PBEsol predicts that body-centered cubic Ta has an electron-phonon coupling strength λ of 0.940 and an electron mean free path at 300 K of 3.724 nm. Experiment gives it an electron–phonon coupling constant of 0.65.
r²SCAN predicts that B2 MgLa (Pm-3m) has an electron-phonon coupling strength λ of 0.629 and an electron mean free path at 300 K of 2.908 nm.
PBEsol predicts that In1 N1 Ni3 (Pm-3m, no. 221) has an electron-phonon coupling strength λ of 0.323 and an electron mean free path at 300 K of 8.660 nm.
r²SCAN gives rock-salt TiC (Fm-3m) an electron-phonon coupling strength λ of 0.207 and an electron mean free path at 300 K of 23.19 nm.
PBEsol predicts that B2 RhY (Pm-3m, no. 221) (remark: doubtful) has an electron-phonon coupling strength λ of 0.116.
PBEsol predicts that β-brass (CuZn) (Pm-3m, no. 221) (at 8 GPa) has an electron-phonon coupling strength λ of 0.264 and an electron mean free path at 300 K of 19.94 nm.
PBEsol gives La1 Te1 (Fm-3m, no. 225) (on the lattice of InTe) an electron-phonon coupling strength λ of 0.370 and an electron mean free path at 300 K of 7.928 nm.
r²SCAN gives B2 RhAl (at 4.5 GPa) an electron-phonon coupling strength λ of 0.111 and an electron mean free path at 300 K of 63.77 nm.
PBEsol predicts that RuB2-type OsB2 (+2.4% biaxial strain in the (010) plane, other dimensions held) has an electron-phonon coupling strength λ of 0.493 and an electron mean free path at 300 K of 6.114 nm. In experiments on unstrained OsB2 (orthorhombic, Pmmn), the electron–phonon coupling constant is 0.41 (ceramic, by McMillan's formula, heat capacity and Tc).
r²SCAN gives K (Im-3m) an electron-phonon coupling strength λ of 0.099 and an electron mean free path at 300 K of 67.78 nm. In the lab, it shows an electron–phonon coupling constant of 0.13 (recommended thermodynamic lambda).
r²SCAN predicts that B2 MgAu (Pm-3m, no. 221) has an electron-phonon coupling strength λ of 0.394 and an electron mean free path at 300 K of 15.94 nm.
r²SCAN gives B2 RuGa (Pm-3m) an electron-phonon coupling strength λ of 0.495 and an electron mean free path at 300 K of 5.932 nm.